crystal, symmetry, functional, emission energy Eem of Mn²⁺ [eV]
Mg3(SO4)2(SeO4), Pnma, "a hybrid's calculation of manganese's light (HSE06 ΔSCF on r²SCAN+U's structure, scaled to measurement)", 1.77
MgGa2SiN4, I-42m, "a hybrid's calculation of manganese's light (HSE06 ΔSCF on r²SCAN+U's structure, scaled to measurement)", 1.889
ZnMg₂O₃, Pnma, "a hybrid's calculation of manganese's light (HSE06 ΔSCF on r²SCAN+U's structure, scaled to measurement)", 1.64
Mg₂Ge₃O₈, C2/m, "a hybrid's calculation of manganese's light (HSE06 ΔSCF on r²SCAN+U's structure, scaled to measurement)", 1.776
Ca₃Ga₃Ge₂TaO₁₄, P321, "a hybrid's calculation of manganese's light (HSE06 ΔSCF on r²SCAN+U's structure, scaled to measurement)", 2.126